How well do first-principles methods describe stishovite (SiO2)?

Cohesive energy. Calculations give 6.47 eV/atom with r2SCAN+rVV10, 6.33 eV/atom with diffusion Monte Carlo on cohesion (with LDA's fixed nodes), 6.372 eV/atom with AFQMC, 6.19 eV/atom with DFT-PBE, 6.07 eV/atom with the RPA on formation and cohesion (on r2SCAN's orbitals) and 6.33 eV/atom with DFT-r2SCAN. Experiment gives 1809.7 kJ/mol, or 6.252 eV per atom (stishovite, 298 K, enthalpy of atomisation from thermochemical data).

Bulk modulus. Calculations give 313 GPa with DFT (LDA), 315.7 GPa with r2SCAN+D3(BJ)-ATM, 289 GPa with PET-MAD-S 1.6 (machine-learned potential), 281.1 GPa with MACE-MPA-0 (machine-learned potential), 281.1 GPa with PET-OMAD-S (machine-learned potential), 310 GPa with DFT-r2SCAN, 208.1 GPa with CHGNet 0.3.0 (machine-learned potential), 310.2 GPa with SevenNet-0 (machine-learned potential), 297.3 GPa with rigid-ion Morse (force field), 317 GPa with r2SCAN+rVV10, 247.2 GPa with BLYP, 265.5 GPa with PET-OMat-S (machine-learned potential), 293.9 GPa with DFT-PBEsol and 269.9 GPa with DFT-PBE. In the lab it is 316.1 GPa (single crystal, Hill average of measured single-crystal constants) and 308 GPa (Brillouin scattering).

Heat capacity at 300 K. Calculations give 42.81 J/(K mol SiO2) with PET-OMAD-S (machine-learned potential), 42.36 J/(K mol SiO2) with DFT-PBEsol, 41.52 J/(K mol SiO2) with DFT (LDA) and 41.1 J/(K mol SiO2) with DFT-r2SCAN. Measurements give 42.3 J/(mol K) (heat capacity, stishovite).

Lattice thermal conductivity at 300 K. Calculations give 93.2 W/(m K) with PET-OMAD-S+D3(BJ) (machine-learned potential), 80.97 W/(m K) with PET-OMAD-S (machine-learned potential), 82.84 W/(m K) with DFT-PBEsol, 88.36 W/(m K) with DFT-r2SCAN, 87.1 W/(m K) with Boltzmann equation in the hybrid HSE06, 83.96 W/(m K) with Boltzmann equation in r2SCAN, 65.05 W/(m K) with PET-OMat-S (machine-learned potential), 78.88 W/(m K) with PET-MAD-S 1.6+D3(BJ) (machine-learned potential), 74.08 W/(m K) with PET-MAD-S 1.6 (machine-learned potential) and 87.1 W/(m K) with Boltzmann equation in the hybrid HSE06, by the Boltzmann equation in HSE06. Experiment gives 80 W/(m K) (thermal conductivity, single crystal, 295 K, time-domain thermoreflectance).

Young's modulus. Calculations give 373.1 GPa with rigid-ion Morse (force field), 491.7 GPa with PET-OMAD-S (machine-learned potential), 358.3 GPa with CHGNet 0.3.0 (machine-learned potential), 511.4 GPa with DFT-PBEsol, 447.4 GPa with BLYP, 546 GPa with DFT-r2SCAN, 484.3 GPa with DFT-PBE, 489.5 GPa with MACE-MPA-0 (machine-learned potential), 534.4 GPa with DFT (LDA), 552 GPa with r2SCAN+rVV10, 472.3 GPa with PET-OMat-S (machine-learned potential), 553.4 GPa with r2SCAN+D3(BJ)-ATM, 509.2 GPa with SevenNet-0 (machine-learned potential) and 529.5 GPa with PET-MAD-S 1.6 (machine-learned potential). Measurements give 531 GPa (ultrasonic sound velocities) and 536.2 GPa (single crystal, Hill average of measured single-crystal constants).

C33. Calculations give 716.2 GPa with DFT-PBEsol, 742.1 GPa with DFT (LDA), 601.7 GPa with rigid-ion Morse (force field), 691.4 GPa with DFT-PBE, 772.9 GPa with r2SCAN+D3(BJ)-ATM, 484.3 GPa with CHGNet 0.3.0 (machine-learned potential), 687.7 GPa with PET-OMat-S (machine-learned potential), 707.3 GPa with SevenNet-0 (machine-learned potential), 766.7 GPa with DFT-r2SCAN, 643.2 GPa with BLYP, 687 GPa with PET-OMAD-S (machine-learned potential), 682.5 GPa with MACE-MPA-0 (machine-learned potential) and 723.1 GPa with PET-MAD-S 1.6 (machine-learned potential). In the lab it is 762 GPa (single crystal, Brillouin scattering).